As measured, bulk InGaS3 (P61) has a band gap of 2.73 eV (imaging spectroscopic ellipsometry). PBE+D3 predicts that the (0 1 0) face of monoclinic indium gallium sulfide (InGaS₃) [Cm, monoclinic] (d_slab = 3.8 Å) has a calculated E_g^dir of 2.351 eV.
PBE-D4 gives Mg(pyz)2(TiF₆) a pore-limiting diameter of 3.58 angstrom, a host–guest binding energy for CO₂ of 48.6 kJ/mol, a host–guest binding energy for C₂H₂ of 51.8 kJ/mol and a binding energy E_bind for Xe of 35.2 kJ/mol.
DFT (r2SCAN) gives a H dopant on an O site (5-fold site) in orthorhombic RbNa₂BO₃ [Pmmn, orthorhombic] (doped with 16.7% hydrogen) a calculated energy of the lowest unoccupied state relative to the highest occupied state of 0.000 eV.
rSCAN predicts that LuNiSb [F-43m] (on the lattice of ScNiSb) has a calculated VBM–CBM gap of 0.3 eV.
r²SCAN+U gives orthorhombic Cr₂SiO₄ [Fddd, orthorhombic] a spontaneous magnetization of 0.00 T.
rev-vdW-DF2 gives La2AsP2 [P4/nmm] a theoretical density of 5.54 g/cm^3 and a Fermi-level density of states of 0.531 per eV per atom.
DFT (r2SCAN) gives CaCd2Si2 [I4/mmm] a volume per atom of 22 A^3/atom.
DFT-PBE predicts that orthorhombic TaMo intermetallic [Cmmm, orthorhombic] ((100)-plane biaxial strain: +1.5%) has a volume per atom of 17 A^3/atom.
MS2 predicts that tetra-auricupride (AuCu) has a density of states within about 0.2 eV of the Fermi energy of 0.308 states/eV per atom and an average band velocity magnitude at E_F of 10.86 10⁵ m/s.
r²SCAN+U+rVV10 predicts that cubic rubidium cobalt chloride (Rb₂CoCl₆) [Fm3̄m, cubic] (remark: the magnetic order is undecided) has a maximum atomic magnetic moment μ_max of 0.13 μB, a spontaneous magnetization of 0.05 T, an absolute DOS spin polarization at E_F of 68 % and a min(E_non-FM) − E_FM of 2 meV per magnetic atom.
DFT (r2SCAN) gives tetragonal HfMnRh₂ intermetallic [P4/mmm, tetragonal] a formation energy from the elements of -0.8 eV atom⁻¹.
DFT (r2SCAN) predicts that AlWMoNi [F-43m] has a density of states within about 0.2 eV of the Fermi energy of 0.776 states/eV per atom, an average band velocity magnitude at E_F of 3.253 10⁵ m/s, a Voigt–Reuss–Hill shear modulus of 75.51 GPa, a polycrystalline Young's modulus (Hill) of 203.6 GPa, an elastic constant C11 of 282.7 GPa and an elastic constant C12 of 194.1 GPa.
PET-OMAD-S (machine-learned potential) gives B1 ScN a Voigt–Reuss–Hill shear modulus of 162.2 GPa, a polycrystalline Young's modulus (Hill) of 379.6 GPa, an elastic constant C11 of 404.2 GPa, an elastic constant C12 of 85.39 GPa, an elastic constant C44 of 164.2 GPa and a largest normal-mode wavenumber at the simulation cell's Brillouin-zone center of 546.4 cm-1.
When HgI (I4/mmm) is measured, the density is 7.7 g/cm³ (tetragonal, X-ray density). rev-vdW-DF2 predicts that moschelite (HgI) [I4/mmm, tetragonal] has a theoretical density of 7.62 g/cm^3.
DFT-PBE predicts that trigonal strontium magnesium copper phosphide (Sr₃Mg₂Cu₂P₄) [P3̄m1, trigonal] has a hole effective mass in the heaviest direction of 31.23 m_e, a density of states effective mass of holes m_dh of 0.95 m_e, an energy separation to the next band at the valence band maximum of 0.00 eV, a minimum energy spacing between the highest and second-highest valence bands near the band edge of 0.00 eV and an n-type Fermi surface complexity factor N_v*K* of 2.9.
DFT (r2SCAN) gives NaLiMg2Cl6 [R3] a calculated VBM–CBM gap of 6.0 eV.
HSE (33% exact exchange) defect energies in mass action gives SnSe grown at 310 °C (anion share 1) with Na at a doping level of 10^18.2 cm⁻³ a log₁₀ of the hole density in cm⁻³ of 18.29 and a thermodynamic supersaturation of -0.132 eV.
DFT-PBEsol predicts that BeZnSe2 [R3m] (+0.5% biaxial strain in the (0001) plane) has a minimum optical phonon frequency ω_min at the Γ point (imaginary modes negative) of 72.57 cm-1, an isotropic average of the lattice thermal conductivity tensor at 300 K of 22.10 W/m·K, a κ_lat ⊥ c at 300 K of 23.77 W/m·K, a κ_ph ∥ c at 300 K of 18.77 W/m·K and an average lattice thermal conductivity of the isotopically pure crystal at 300 K of 24.32 W/m·K.
r²SCAN+D4 gives baddeleyite-type ScOF a theoretical density of 3.90 g/cm^3 and an energy above the lowest-energy combination of other phases of -25 meV/atom.
a study of an altermagnet's splitting in HSE06 (with r²SCAN+U's k-mesh correction) predicts that monoclinic CoFeO(PO₄) [C2/c, monoclinic] (remark: from a coarse k-mesh) has a HSE06-calculated average altermagnetic (AM) splitting of opposite-spin bands of 0.096 eV.
GFN1-xTB (tight binding) predicts that cubic BAs ((001)-plane biaxial strain: +1.5%) has an effective mass of electrons of 0.37 m_e.
DFT (r2SCAN) predicts that Ti3B4N [R-3m] has a volume per atom of 9 A^3/atom.
DFT (LDA) gives the (11-20) surface of B2NP [R3m] (8.7 Å film) a surface ionization energy of 5.0 eV.
PBE+D2 gives a 2D sheet of molybdenum selenide (MoSe₂) (parallel-stacked bilayer, Se on top of Se) an adhesion energy between the two layers of 0.223 J m-2.
PET-MAD-S 1.6 (machine-learned potential) predicts that hexagonal TaW₂CN₂ [P6̄m2, hexagonal] has a minimum optical phonon frequency ω_min at the Γ point (imaginary modes negative) of 109.4 cm-1.
DFT-PBE predicts that AuGa2 [Fm-3m] (-1.5% uniaxial strain along [001]) has a density of states within about 0.2 eV of the Fermi energy of 0.328 states/eV per atom, an average band velocity magnitude at E_F of 11.09 10⁵ m/s, a strain-induced change in total energy of 0.486 meV/atom and a uniaxial stress (tension positive) of -0.556 GPa.
PBEsol with the coupling to phonons predicts that SrRh2SbAs [I4mm] has a Sommerfeld coefficient of 10.92 mJ/(mol K²).
learned potential, on a structure that it relaxed and DFT didn't predicts that the (1 1 1) face of cubic MgIrSn intermetallic [F4̄3m, cubic] has a ΔE_ads of H* (MLFF energy, MLFF-optimised geometry) of -0.58 eV, a MLIP adsorption energy of OH (MLIP-relaxed structure) of -0.58 eV and a hydrogen adsorption energy minus OH adsorption energy, relaxed and evaluated with a machine-learning interatomic potential of 0.00 eV.
DFT-PBEsol predicts that fluorite-type PtGa2 [Fm-3m] has a density of states within about 0.2 eV of the Fermi energy of 0.378 states/eV per atom, an average band velocity magnitude at E_F of 10.62 10⁵ m/s, a direction-averaged Drude plasma frequency of 8.244 eV and a ⟨ρλ⟩ (orientational average) of 8.107 10⁻¹⁶ Ω m².
Measurements on CdTe (F-43m) find a band gap of 1.56 eV (0 K). PBE+D4 predicts that cubic CdTe has a calculated E_g^dir of 0.721 eV.
DFT (r2SCAN) gives orthorhombic copper antimonide (Cu₁₁Sb₃) [Amm2, orthorhombic] a formation energy from the elements of 0.1 eV atom⁻¹.
rev-vdW-DF2 predicts that monoclinic cesium mercury scandium iodide (CsHgScI₆) [P2/m, monoclinic] has a formation energy from the elements of -0.9 eV atom⁻¹.